Calculated properties

GGA-PBEsol gives wurtzite AlN (P63mc) a compression modulus of 202 GPa. In the lab, it shows a bulk modulus of 208 GPa (wurtzite, powder, high-pressure XRD). PET-MAD-S 1.6 (machine-learned potential) gives NbRuPtAl (P4mm) a compression modulus of 200 GPa. GGA-PBEsol predicts that rocksalt barium sulfide (Fm-3m, no. 225) (+1.5% biaxial strain in the (111) plane) has a compression modulus of 43 GPa. Experiment gives BaS (Fm-3m) a bulk modulus of 55.1 GPa (powder, isothermal, pressure derivative assumed 5.5, static compression). PET-OMAD-S (machine-learned potential) gives Cd2ZnTe3 (I-4m2, no. 119) a compression modulus of 43 GPa. r2SCAN+rVV10 predicts that Cs3Zn4Sb5O18 (P321) has a compression modulus of 58 GPa. GGA-PBEsol predicts that B2NAs (P-4m2, no. 115) (+2% biaxial strain in the (001) plane) has a compression modulus of 183 GPa. PET-OMAD-S (machine-learned potential) predicts that NbO (niobium monoxide) (Pm-3m, no. 221) (at 6 GPa) has a compression modulus of 265 GPa. PET-OMAD-S (machine-learned potential) predicts that ordered In0.5Ga0.25Al0.25N (P-42m, no. 111) has a compression modulus of 158 GPa. r2SCAN+rVV10 predicts that Sr2ZnN2 (I4/mmm, no. 139) has a compression modulus of 75 GPa. r²SCAN gives Rh2CuZn4Sn (R3m, no. 160) a compression modulus of 149 GPa. GGA-PBE gives ZrCo2Si5 (Cmmm, no. 65) a compression modulus of 157 GPa. GGA-PBEsol gives BaMg2BiAs (C2/m) a compression modulus of 41 GPa. GGA-PBE predicts that InCrO3 (Pnma, no. 62) has a compression modulus of 188 GPa. GGA-PBE predicts that D023 hafnium trialuminide has a compression modulus of 105 GPa. PET-OMAD-S (machine-learned potential) predicts that RuOsAl2 (P4/mmm) has a compression modulus of 220 GPa. GGA-PBEsol gives zincblende Si0.5Ge0.5 (+0.5% biaxial strain in the (001) plane) a compression modulus of 79 GPa. r²SCAN predicts that CuBO2 delafossite has a compression modulus of 258 GPa. PET-OMAD-S (machine-learned potential) gives hexagonal lanthanum oxide (P-3m1, no. 164) (at 8 GPa) (remark: doubtful: it relaxed to a cell whose proportions differ from the given one's by over 8%) a compression modulus of 74 GPa. As measured, La2O3 (P-3m1) has a bulk modulus of 113 GPa (powder, high-pressure equation of state). r2SCAN+rVV10 gives hexagonal perovskite barium nickelate a compression modulus of 104 GPa. GGA-PBEsol predicts that BeTe (beryllium telluride) (F-43m, no. 216) (at 4 GPa) has a compression modulus of 76 GPa. Experimentally, BeTe (zinc blende (B3), F-43m) at ambient pressure has a bulk modulus of 66.8 GPa (powder, 300 K). PET-OMat-S (machine-learned potential) predicts that GaBP2 (P3m1, no. 156) has a compression modulus of 102 GPa. GGA-PBEsol predicts that rocksalt calcium telluride (Fm-3m, no. 225) has a compression modulus of 41 GPa. When it is measured, the bulk modulus is 41.8 GPa (rocksalt). GGA-PBE gives Mo3Ni6Cu (Pmmm) a compression modulus of 219 GPa. PET-OMAD-S (machine-learned potential) predicts that L10 PtZn (P4/mmm, no. 123) has a compression modulus of 187 GPa.